Crystal; Symmetry; Case; Functional; Result; experiment
Ca2Pd2Cd; Immm; -; DFT (PBEsol); compression modulus 68 GPa; -
Fe2CoPt; Fm-3m; -; r2SCAN+rVV10; ΔH_f -0.16 eV per atom; -
ScMoN3; Pnma; -; r2SCAN meta-GGA; "density 5.62 g/cc; E_coh per atom 5.72 eV per atom; density of states at the Fermi level 0.03 per eV per atom"; -
CsPd3S4; P6/mmm; -; r2SCAN meta-GGA; ΔH_f -0.60 eV per atom; -
NaHg2InO4; C2/m; -; an optimally tuned hybrid with spin-orbit coupling; theoretical band gap 3.21 eV; -
SbF3; Pnma; -; HSE06+D3; magnetization M 0.00 Bohr magnetons per atom; -
alpha-Ta2C; P-3m1; [0001] axis strained uniaxially by +1%; r2SCAN meta-GGA; mean atomic volume 13.9 A^3/atom; unstrained Ta2C (P-3m1): volume 13.77 Å³/atom (293 K, diffraction)
cubic NaTaO3; Pm-3m; -; r2SCAN+rVV10; magnetization M 0.00 Bohr magnetons per atom; -
Fe2O3; P-3m1; -; r2SCAN+U; "density 4.79 g/cc; signed distance to the hull of all other phases (positive above) 83 meV/atom"; Fe2O3 (hematite, R-3c): density 5200 kg/m³ (293 K)
TaHfC2; P4/mmm; -; DFT (PBEsol); "⟨ρλ⟩ (orientational average) 9.770 10⁻¹⁶ Ω m²; product of resistivity and electron mean free path in the ab plane 10.19 10⁻¹⁶ Ω m²; c-axis resistivity scaling figure of merit (ρ_0λ) 9.021 10⁻¹⁶ Ω m²; Poisson's ratio (Hill) 0.208; longitudinal acoustic velocity (polycrystalline average) 6.496 km s⁻¹; polycrystalline transverse sound velocity 3.945 km s⁻¹"; -
MnAsTe; P2_1/c; -; r2SCAN meta-GGA; "shear modulus G 25 GPa; elastic modulus (E) 66 GPa"; -
LiEuAs; Pnma; -; r2SCAN meta-GGA; "density 5.91 g/cc; E_coh per atom 3.42 eV per atom; density of states at the Fermi level 0.13 per eV per atom"; -